According to DFT (r2SCAN), La4YIn5 (space group P4/mmm) has a V/N of 30 Å3/atom.

According to r²SCANh, Al7 Cu16 In8 S16 Sb1 Se16 (space group P1) (nonmagnetic calculation) has a V/N of 22 Å3/atom.

At the PET-OMat-S (machine-learned potential) level, Cu1 Np1 Se2 (space group P21/c) shows a V/N of 22 Å3/atom. In the lab, it shows a volume of 21.90 Å³/atom (100 K, diffraction).

At the hybrid DFT (HSE06) level, Ag1 Ca5 (space group P4/mmm) shows a V/N of 38 Å3/atom.

At the hybrid DFT (HSE06) level, La2 Se3 (space group R-3c) shows a V/N of 34 Å3/atom.

At the DFT (r2SCAN) level, Pd2 Si2 Yb1 (space group I4/mmm) shows a V/N of 17 Å3/atom.

According to DFT (r2SCAN), Cs2 Eu1 F6 Na1 (space group Fm-3m) has a V/N of 19 Å3/atom.

According to DFT (r2SCAN), Cu8 O16 Pb3 (space group P-4) has a V/N of 11 Å3/atom.

At the DFT (r2SCAN) level, Au1 Mg3 Pd1 (space group Cmcm) shows a V/N of 17 Å3/atom.

At the DFT (r2SCAN) level, Ni9 Si2 Sn1 (space group P4/mmm) shows a V/N of 11 Å3/atom.

According to MACE-MPA-0 (machine-learned potential), PtNi2Cu3 (space group Pm) has a V/N of 12 Å3/atom.

According to DFT (r2SCAN), Mg1 Se2 Te3 Zn4 (space group I-4m2) has a V/N of 27 Å3/atom.